Computed values

Formula, Symmetry, Case, experimental value, Method, Remark, Result
tetragonal ZnPt₂Mg, P4/mmm, -, -, r2SCAN, -, "unscreened free-carrier plasma energy ħω_p 6.59 eV; minimum principal-axis bare plasma energy ħω_p,min 6.02 eV; first (lowest) plasmon energy 16.56 eV; localised surface plasmon Q factor (−ε1/ε2) for 633 nm light 0.43; solar-weighted absorptance of an optically thick sample 33 %; luminous transmittance T_lum for a 10 nm thin film 28 %"
1T-TiTe2, P-3m1, +1.5% shear strain between [1-100] and [0001], "unstrained TiTe2 (P-3m1): band gap = 0 eV (metallic, no gap)", r2SCAN+D3(BJ), -, calculated energy gap 0.0 eV
triclinic C₁₁H₇ClO₃, P-1, -, -, r2SCAN+rVV10, -, electron effective mass 9.10 m0
Ge2SeS, Pmc21, -, -, HSE06 + SOC, -, intrinsic thermopower at 900 K with a scattering rate proportional to the density of states -257 μV K⁻¹
monoclinic GaCuTeSe, Cc, "tellurium on the selenium site (Te_Se), at the allowed chemical potentials that minimize its formation energy", -, r2SCAN+rVV10 with HSE06 band edges, -, formation energy ΔEf with the Fermi level at the center of the bandgap 0.04 eV
tetragonal zinc germanium dinitride (ZnGeN₂), I-42d, holes, -, r2SCAN + SOC, -, "S (300 K, doping 1e+18 cm⁻³) 527 μV K⁻¹; S (300 K, doping 1e+19 cm⁻³) 338 μV K⁻¹; S (300 K, doping 1e+20 cm⁻³) 190 μV K⁻¹; S (300 K, doping 1e+21 cm⁻³) 89 μV K⁻¹"
SnGeS3, P-31m, -, -, rev-vdW-DF2, -, electronic DOS in a window of about ±0.2 eV centered on the Fermi energy 0.462 states/eV per atom; Hill shear modulus 14.74 GPa; VRH Young's modulus 38.17 GPa; C11 78.24 GPa; C12 30.66 GPa; C13 12.81 GPa
CuMn2InTe4, I-42m, -, -, HSE06, -, lowest zone-centre optic mode frequency (negative when imaginary) 50.15 cm-1
monoclinic tetraphosphorus hexaoxide (P₄O₆), P2₁/m, -, -, r2SCAN+rVV10 shifted to the HSE06 gap, -, principal index of refraction at λ = 589 nm with vibration direction 7° from c 1.78; b-axis refractive index at 589 nm 1.79; 589 nm index of refraction with vibration direction approximately normal to (100) 1.93
orthorhombic AlMg₂Sc, Pmmm, -, -, r2SCAN, -, Re εr at 633 nm wavelength -3.4; imaginary dielectric function ε2(633 nm) 20
triclinic C₁₂H₉Br₂NO₂S, P-1, -, -, r2SCAN+rVV10, -, shear modulus G 5.6 GPa; Young's modulus (Y) 14.4 GPa; Poisson's coefficient ν 0.28; density 2.08 g cm⁻³; incompressibility K 10.7 GPa; Ranganathan–Ostoja-Starzewski anisotropy index 2.9
tetragonal Sn₂In₂Ba, I4/mmm, -, -, r2SCAN, elastically unstable, single-crystal elastic constant C11 28.4 GPa; single-crystal elastic constant C12 47.9 GPa; single-crystal elastic constant C13 34.0 GPa; single-crystal elastic constant C33 51.5 GPa; single-crystal elastic constant C44 -5.5 GPa; single-crystal elastic constant C66 9.8 GPa
orthorhombic Ni₃Co₂La, Pmma, -, -, r2SCAN, -, shear modulus G 59 GPa; Young's modulus (Y) 152 GPa
orthorhombic In₈Mg₃Ca₃, Immm, -, -, r2SCAN, -, Im ε_inter at ħω = 3 eV 12; Im ε_inter at ħω = 5 eV 3.6
triclinic C₁₀H₈CuN₂O₆V₂, P-1, -, -, r2SCAN+rVV10, -, single-crystal elastic constant C44 9.2 GPa; single-crystal elastic constant C55 24.8 GPa; single-crystal elastic constant C66 12.2 GPa; single-crystal elastic constant C14 1.8 GPa; single-crystal elastic constant C15 7.8 GPa; single-crystal elastic constant C16 8.2 GPa
orthorhombic ZnHf₂B₂, Cmmm, -, -, r2SCAN, -, Im ε_inter at ħω = 3 eV 14; Im ε_inter at ħω = 5 eV 9.8
orthorhombic Zn₂Cd₂CaTe₅, Imm2, -, -, LDA, -, electron effective mass 0.10 m0
monoclinic tungstic oxide (WO₃), P2₁/c, -, -, r2SCAN, -, single-crystal elastic constant C11 159 GPa; single-crystal elastic constant C12 63.4 GPa; single-crystal elastic constant C13 37.0 GPa; single-crystal elastic constant C22 97.4 GPa; single-crystal elastic constant C23 18.9 GPa; single-crystal elastic constant C33 170 GPa
monoclinic Rb₂GeSe₃ (010) surface, C2/m, -, -, r2SCAN+rVV10, -, surface energy 0.2 J m-2
trigonal NiRh₂ (10-10) surface, P-3m1, slab thickness = 4.6 Å, -, PBEsol, -, work function Φ 5.1 eV
HgMn2UO6, R3, -, -, r2SCAN+U+rVV10, -, density 8.13 g cm⁻³; energy above the convex hull of competing phases 144 meV/atom
V6CrGa, Pm-3, -, -, r2SCAN, -, shear modulus G 89.9 GPa; Young's modulus (Y) 230 GPa; Poisson's coefficient ν 0.28; density 6.71 g cm⁻³; incompressibility K 171 GPa; Ranganathan–Ostoja-Starzewski anisotropy index 0.08
anatase hafnium dioxide, I4₁/amd, conduction-band electrons, -, r2SCAN + SOC, -, maximum PF/τ at room temperature 4.4 ×10¹⁰ W/(m K² s); maximum PF/τ at 600 K 12 ×10¹⁰ W/(m K² s); maximum PF/τ at 900 K 21 ×10¹⁰ W/(m K² s)
trigonal Pt₂PdSc₃, P-3m1, -, -, r2SCAN, -, Re εr at 633 nm wavelength -5.5; imaginary dielectric function ε2(633 nm) 6.8
tetragonal In₃CoSc₄, P4/mmm, -, -, r2SCAN, -, magnetic polarization J 0.023 T; spin polarization at EF -15 %
amorphous Ge18Ga14Se68, -, -, -, r2SCAN+rVV10, a learned potential made the glass; this method failed its lab check; its conductivities tend to be low, AF thermal conductivity at 100 K 0.139 W/m·K; AF thermal conductivity at 150 K 0.149 W/m·K; AF thermal conductivity at 200 K 0.153 W/m·K; AF thermal conductivity at 250 K 0.155 W/m·K; AF thermal conductivity at 400 K 0.158 W/m·K; AF thermal conductivity at 500 K 0.159 W/m·K
tetragonal Zn₄Pt₃MgLa₂, P-4m2, -, -, r2SCAN, -, wavelength of the reflectance dip 440 nm; minimum reflectance of the dip 41 %
triclinic Al₂P₄S₁₃, P-1, -, -, r2SCAN+rVV10, -, energy above the hull (EAH) 0.0 meV/atom; cohesive energy Ec 3.76 eV/atom; density 2.24 g cm⁻³
SrNiO3, P63mc, -, -, PBEsol, -, ε(0) 19
orthorhombic ZnSb(010)/hexagonal Ba₄Ta₂O₉(10-10) stack, -, -, -, r2SCAN+rVV10 with HSE06 band edges, -, valence band step from the substrate to the film 1.77 eV; conduction band step from the substrate to the film -3.16 eV
rhombohedral FeMn₃S₆ (11-26) surface, R-3, -, -, r2SCAN, -, surface energy 0.4 J m-2
orthorhombic SnPd₄Ca₂Ge₃, C222, "zinc on the germanium site (Zn_Ge) (4-fold site), 1-in-9 replacement", -, HSE06, doubtful: it includes the strain energy of another functional's geometry, ΔE_sub -0.2 eV